| Compound | Space group | Case | experiment | Functional | Remark | Result |
|---|---|---|---|---|---|---|
| ZnMgTe2 | P-4m2, #115 | - | - | PBEsol | - | heat of formation -0.59 eV per atom |
| ThHS | P4/nmm, #129 | - | - | PBEsol | - | heat of formation -1.40 eV per atom |
| BaSnP2O8 | R-3, #148 | - | - | r2SCAN | - | net spin moment 0.00 μB/atom |
| V2Ti3F15 | P2/m, #10 | - | - | r2SCAN+U | the magnetic order is undecided | net spin moment 0.00 μB/atom |
| Ca2ReMnH6 | Fm-3m | - | - | r2SCAN | - | density ρ 5.43 g cm⁻³; energy above the lowest-energy combination of other phases 146 meV atom⁻¹; cohesive energy per atom 3.22 eV per atom |
| MnCdO2 | P3m1, #156 | - | - | r2SCAN+U | - | net spin moment 0.00 μB/atom |
| BeNa2Si5 | I-42d, #122 | - | - | PBE | - | density ρ 2.24 g cm⁻³; energy above the lowest-energy combination of other phases 62 meV atom⁻¹; cohesive energy per atom 3.53 eV per atom |
| rhombohedral NaN3 | - | - | electronic permittivity 2.2, refractive index 1.52 (along c), size of the birefringence 0.36 (at 589 nm) | PBEsol | - | lowest Γ-point phonon frequency excluding acoustic modes (imaginary reported as negative) 123.9 cm-1; mean high-frequency relative permittivity 2.350; directionally averaged long-wavelength refractive index 1.533; n_e − n_o 0.430 |
| Cr3Si-type AlMo3 | - | at 3 GPa | - | r2SCAN | - | mean atomic volume 14.9 Å3/atom |
| GeSb2Te4 | R3m | sheet, 1 layer | - | r2SCAN+rVV10 | - | cleavage energy 0.34 J/m^2 |
| IrTaGe | F-43m, #216 | - | - | r2SCAN | - | density ρ 13.82 g cm⁻³; cohesive energy per atom 7.02 eV per atom |
| Sn2InLa2 | P4/mbm, #127 | - | - | PBE | - | mean atomic volume 30.8 Å3/atom |
| w-BN | P6_3mc, #186 | biaxial ε_∥ = +0.8%, (11-20) plane | - | PBE | - | reciprocal of the direction-averaged inverse hole effective mass 0.689 m₀ |
| Pd2FeLi | P4/mmm, #123 | - | - | r2SCAN | - | density ρ 8.50 g cm⁻³; energy above the lowest-energy combination of other phases -2 meV atom⁻¹; cohesive energy per atom 3.89 eV per atom; Fermi-level density of states 0.31 per eV per atom |
| W4Tc | I4/m | - | - | time-dependent LDA | - | main EELS peak energy (TDDFT) 25.8 eV |
| rock-salt RbBr | - | - | Poisson's ratio 0.298 (rock salt, single crystal, 295 K, Hill average of single-crystal constants, ultrasonic pulse), longitudinal speed of sound 2.591 km/s (isotropic speed), transverse speed of sound 1.4 km/s (at 298 K), Debye temperature 128.5 K (NaCl structure, from elastic constants) | PBEsol | - | Poisson's ratio ν_H in the Hill approximation 0.286; polycrystalline longitudinal sound velocity 2.603 km/s; v_t (polycrystal) 1.424 km/s; Debye temperature Θ_D from the average sound velocity 138.2 K |
| Zr2PbSrS6 | Pmc2_1, #26 | - | - | r2SCAN | - | heat of formation -1.70 eV per atom |
| BiP6F3 | P-1, #2 | - | - | r2SCAN+rVV10 | - | mean atomic volume 17.5 Å3/atom |
| rhombohedral GeTe | - | - | highest zone-centre phonon 122 cm⁻¹ (rhombohedral, A1 mode, Raman) | PBE | without LO-TO splitting | top zone-centre optical mode 135 cm-1 |
| BaAl2O7B2 | R32, #155 | - | - | r2SCAN | - | shear modulus G 29 GPa; Young modulus 80 GPa |
| GaIn2P3 | I-4m2, #119 | - | - | PBEsol | - | density ρ 4.612 g cm⁻³; nearest-neighbor distance averaged over all atoms 2.460 angstrom; a-axis lattice constant 4.046 angstrom; unit-cell parameter c 17.26 angstrom; average P-site bond length (4 nearest neighbors) 2.484 angstrom |
| NbO | Pm-3m, #221 | at 1.5 GPa | - | PET-OMAD-S (machine-learned potential) | - | shear modulus (VRH average) 119.3 GPa; Hill-averaged Young's modulus 307.6 GPa; c11 489.1 GPa; c12 120.5 GPa; c44 88.48 GPa; Poisson's ratio ν_H in the Hill approximation 0.289 |
| ZrPtSi | Pnma | - | - | r2SCAN+D4 | - | calculated bandgap energy 0.00 eV |
| Al2HgTe4 | I-42m, #121 | - | - | r2SCAN+rVV10 | - | mean atomic volume 31.9 Å3/atom |
| cubic BAs | - | uniaxially strained by -2.25% along [110] | unstrained BAs (F-43m): volume 13.63 Å³/atom (diffraction) | r2SCAN | - | mean atomic volume 13.5 Å3/atom |
| MgPd2Ca2 | Immm, #71 | - | - | PBEsol | - | density ρ 4.772 g cm⁻³; nearest-neighbor distance averaged over all atoms 2.815 angstrom; a-axis lattice constant 4.305 angstrom; length of lattice vector b 5.829 angstrom; unit-cell parameter c 8.800 angstrom; average Mg-site bond length (4 nearest neighbors) 2.650 angstrom |
| Tl-doped Si (10^15.3 cm⁻³) grown at 900 °C | - | - | - | VASP (PBEsol with hybrid band edges) | an upper limit | log₁₀ of the concentration of compensating charges in cm⁻³ 12 |
| LiCs2AsO4 | Cmc2_1, #36 | - | - | r2SCAN | - | high-frequency relative permittivity 2.75; lowest zone-center optical phonon frequency 44 cm-1; highest zone-centre vibrational frequency including the LO shift 853 cm-1 |
| SbOF | P2_1/c, #14 | - | SbOF (Pnma): volume 16.62 Å³/atom (diffraction) | r2SCAN+D4 | - | mean atomic volume 16.8 Å3/atom |
| BaNbO2N | Pmc21 | - | - | r2SCAN | - | density ρ 6.35 g cm⁻³; energy above the lowest-energy combination of other phases -49 meV atom⁻¹; cohesive energy per atom 6.33 eV per atom |
| Li2OsPtB2 | Fdd2 | - | - | PBE | - | density ρ 9.18 g cm⁻³; energy above the lowest-energy combination of other phases 10 meV atom⁻¹; cohesive energy per atom 5.32 eV per atom; Fermi-level density of states 0.11 per eV per atom |
| SnCoLa | Pnma, #62 | - | - | PBE | - | heat of formation -0.45 eV per atom |